Calculated properties

Ru3NiSr4O12 (space group Im-3m) by r2SCAN+U → volumetric mass density 6.19 g/cm³
C3H10HgI3N (space group P21/c) by HSE06 hybrid DFT → calculated direct gap Eg^dir 3.12 eV, calculated Eg^SOC 2.86 eV, calculated lowest direct bandgap including spin-orbit interaction 2.86 eV
CuPt5Pd6 (space group Cmmm) by r2SCAN meta-GGA → unscreened intraband plasma energy 4.84 eV, lowest bare plasma energy over all polarisations 4.25 eV, Q_LSP (−ε′/ε″) at 633 nm 1.1, solar absorptance of an opaque sample 22 %, visible transmittance T_vis at a film thickness of 10 nm 20 %, hyperbolic spectral bandwidth Δ(ħω) 0.00 eV
RbMgCO3F (space group P-62m) by r2SCAN meta-GGA → volume per atom 13.2 A^3/atom; vs measured: volume 13.21 Å³/atom (293 K, diffraction)
InIr2Mg4Ge (space group P-6m2) by r2SCAN meta-GGA → worst-axis ρ0λ 20.0 ×10⁻¹⁶ Ω m²
PaCr2ZnO8 (space group F222) by r2SCAN+U → total spin mag. moment incl. SO coupling 3.00 μB per formula unit
L21 GaMnCo2 by PBEsol+DMFT at 600 K with a fixed double counting → share of the density of states projected onto magnetic ions at the poorer gap edge in dynamical mean-field theory (0 if there is no gap or a wide band sets it) 0.00 %, average long-lived magnetic moment of the Mn atoms from DMFT 3.29 μB
HfZr7 (space group Immm) by Ziman's formula (on r2SCAN's electron-phonon coupling, with PBEsol's spin-orbit correction) → phonon-limited TCR at 300 K 0.350 % per K
Pd2RhMg3 (space group P4/mmm) by r2SCAN meta-GGA → average QTAIM charge of Mg 1.58 e, average QTAIM charge of Rh -1.76 e, average QTAIM charge of Pd -1.49 e
CaPd8 (space group I4/mmm) by r2SCAN meta-GGA → reflectance at 450 nm 55 %, reflectance at 550 nm 63 %, reflectance at 633 nm 64 %, reflectance at 650 nm 65 %
PbSn2GeTe4 (space group Cm), temperature: 600, carriers: electrons, doping: 19 by AMSET, without screening, in r2SCAN with spin-orbit coupling → electron mobility at 600 K (AMSET) 172 cm²/Vs, AMSET thermopower at n = 10¹⁹ cm⁻³ and T = 600 K -277 uV/K, n-type PF_max at 600 K calculated with AMSET 31.4 μW/(cm K²)
Ca2TaVO6 (space group P-1) by r2SCAN+U and HSE06 → position of the strongest infrared absorption band 589 1/cm, highest infrared intensity among the vibrational modes 980 km/mol, total integrated IR intensity 12049 km/mol, wavenumber of the highest-lying longitudinal polar phonon 779 1/cm
BiYbCa2Na3Sb2 (space group Amm2) by r2SCAN+rVV10 → electric field gradient Vzz at Ca 1.87 ×10²¹ V/m², Ca quadrupolar asymmetry parameter ηQ 0.18, Ca quadrupolar coupling constant CQ (absolute value) 1.85 MHz, highest NQR transition frequency for Ca 0.394 MHz, electric field gradient Vzz at Bi -32.9 ×10²¹ V/m², Bi quadrupolar asymmetry parameter ηQ 0.12
TcK5O6 (space group C2/m) by r2SCAN meta-GGA → E above hull 0.0 meV atom⁻¹, cohesion energy 3.97 eV atom⁻¹, volumetric mass density 3.28 g/cm³
PuPmK2Te4 (space group P2/m) by r2SCAN+rVV10 (remark: 4f levels left out) → E above hull 0.0 meV atom⁻¹, volumetric mass density 5.56 g/cm³, μ_net without 4f moments 0.00 μB per formula unit
PtNiS4 (space group P2/m) by HSE06 hybrid DFT → calculated direct gap Eg^dir 0.76 eV, calculated Eg^SOC 0.42 eV, calculated lowest direct bandgap including spin-orbit interaction 0.75 eV